With r2SCAN, harmonic, we obtain for delafossite copper(I) gallium oxide (CuGaO2) in R3̄m a r2SCAN phonon entropy Sph(298 K) of 81.6 J/(mol K), a min. cell-doubling phonon freq. (r2SCAN, imaginary as negative) of 53 cm^-1, an ω_max(Γ) (r2SCAN, no LO-TO splitting) of 726 cm^-1, a ⟨ωph⟩ (r2SCAN) of 350 cm^-1, a phonon zero-point energy computed with the r2SCAN functional of 65.2 meV atom⁻¹ and a r2SCAN most negative phonon frequency (0 if no imaginary modes) of 0 cm^-1. When it is measured, the standard entropy is 83.3 J/(mol K) (298 K) and the highest zone-centre phonon is 729 cm⁻¹ (rhombohedral delafossite, Raman spectroscopy). Calculations on 2H-ScCuO₂ with DFT (PBEsol) yield a 298.15 K entropy of 90.48 J/(mol K). Calculations on rock-salt lithium chloride (LiCl) with DFT (PBE) yield a mean coefficient of linear thermal expansion at T = 300 K of 50.29 ×10⁻⁶ K⁻¹, a thermodynamic Grüneisen parameter γth at 300 K of 2.131, a constant-pressure heat capacity at 300 K of 50.96 J/(mol K) and a 298.15 K entropy of 61.62 J/(mol K). When it is measured, the linear thermal expansion coefficient is 43 10⁻⁶/K (273 K), the Grüneisen parameter is 1.809 (rock salt, 295 K), the heat capacity is 48 J/(mol K) (298.15 K, evaluated compilation) and the standard entropy is 59.33 J/(mol K) (298.15 K). Calculations on CaCdPb in P6̄2m with PET-OMAD, quasi-harmonic to first order, at constant pressure (on a structure that the potential relaxed and DFT didn't) yield a heat capacity at constant pressure at 300 K by a learned potential of 74.7 J/(mol K).